First-principles data

| formula | space group | system | functional | remark | result | expt. |
|---|---|---|---|---|---|---|
| TaPt2 | Immm | at 12 GPa | r2SCAN-L | - | atomic volume 15.4 Å³/atom | TaPt2 (Cmcm) at ambient pressure: volume 15.90 Å³/atom (diffraction) |
| PdGeS | Pca2₁, no. 29 | ε_biax = -0.75% in the (010) plane | DFT-r2SCAN | - | median optical transition energy E_med 2.452 eV; energy difference ΔE with respect to the unstrained lattice 1.754 meV/atom; avg. in-plane stress (+ = tension) -2.087 GPa | - |
| NiKAsO₄ | R-3, no. 148 | T/K = 600 | r2SCAN+U | - | κL along a 2.9 W/(m K); b-axis lattice thermal conductivity 2.9 W/(m K); phonon thermal conductivity parallel to c 1.4 W/(m K) | - |
| BiO₄N | Aem2, no. 39 | - | r2SCAN+rVV10 | - | exfoliation energy 19.7 meV/Å^2; energy of exfoliation 27 meV/atom; monolayer ionization energy 8.55 eV | - |
| BaTiO3 | Amm2 | +5.4% shear strain between [001] and [010] | TASK | doubtful | reciprocal of the direction-averaged inverse hole effective mass 1.289 mₑ | - |
| P₂Te₂O₉ | Cc, no. 9 | - | DFT-r2SCAN | - | average linear TEC at T = 100 K 5.4 ppm/°C; average linear TEC at T = 200 K 8.3 ppm/°C; average linear TEC at T = 300 K 9.7 ppm/°C; average linear TEC at T = 400 K 10.6 ppm/°C; average linear TEC at T = 500 K 11.1 ppm/°C; average linear TEC at T = 700 K 11.6 ppm/°C | - |
| Ga₆ZnAg | C2/m, no. 12 | - | DFT-r2SCAN | - | minimum Zn–Ga interatomic distance 2.52 Å; dNN(Ga–Ga) 2.57 Å; minimum Ag–Ga interatomic distance 2.66 Å | - |
| KLi₁₁B₂P₆O₁₆ | Imm2, no. 44 | - | r2SCAN+rVV10 | - | theoretical band-gap energy 0.45 eV | - |
| Sc₃SiTe₂ | C2/m, no. 12 | (010) surface plane, 6.0 Å thick film | DFT-r2SCAN | - | DOS within ~0.2 eV of EF 0.544 states/eV per atom | - |
| HfCoNiSi3 | R3m | at 4 GPa | DFT-PBEsol | - | lowest optical phonon frequency at Γ (imaginary shown as negative) 116.0 cm⁻¹ | - |
| ZnGdCsO₃ | Cmcm, no. 63 | - | DFT-r2SCAN | - | theoretical band-gap energy 3.31 eV | - |
| Ruddlesden–Popper Zr₂Ba₃O₇ | - | Zr_Ba, Wyckoff 4e, x = 0, y = 0, z = 0.19 | r2SCAN with HSE06 band edges | further charges may be stable | (2+/1+) level relative to the valence band maximum 4.10 eV; (2+/1+) level's depth below the conduction band minimum 0.58 eV | - |
| AlZnAsS | R3m, no. 160 | O_As | r2SCAN with HSE06 band edges | further charges may be stable | (1+/1-) level relative to the valence band maximum 1.63 eV; (1+/1-) level's depth below the conduction band minimum 0.64 eV | - |
| C₁₄H₁₄BrF₃O₂ | P-1, no. 2 | - | r2SCAN+rVV10 | - | bromine electric field gradient (Vzz) 73.0 ×10²¹ V/m²; EFG asymmetry parameter η at the Br site 0.08; size of the Br NMR quadrupolar coupling CQ 545 MHz; maximum bromine nuclear quadrupole resonance (NQR) frequency 273 MHz | - |
| GaBaPO | P3m1, no. 156 | - | DFT-r2SCAN | - | energy above the convex hull 71 meV/atom; crystal binding energy relative to isolated atoms 4.49 eV per atom; volumetric mass density 4.84 g cm⁻³ | - |
| Zr₃Al/HfSiO₄ gate stack | - | - | r2SCAN with HSE06 band edges | a learned potential made the glass; doubtful | p-type Schottky barrier 4.891 eV | - |